DFT-PBEsol gives niobium pentoxide (Nb2O5) [C2/m] (remark: doubtful: a label or description may not fit the structure that was computed) a volume of 18 Å³/atom. Experimentally, it has a volume of 14.64 Å³/atom (diffraction).
DFT-HSE06 gives CoPt3Si8 [Pm-3m] a volume of 15 Å³/atom.
DFT-PBEsol predicts that layered perovskite Rb2MgF4 (ε_[100] = +1%, uniaxial) has a volume of 16 Å³/atom.
r²SCAN+rVV10 predicts that Y5Br8 [C2/m] has a volume of 31 Å³/atom.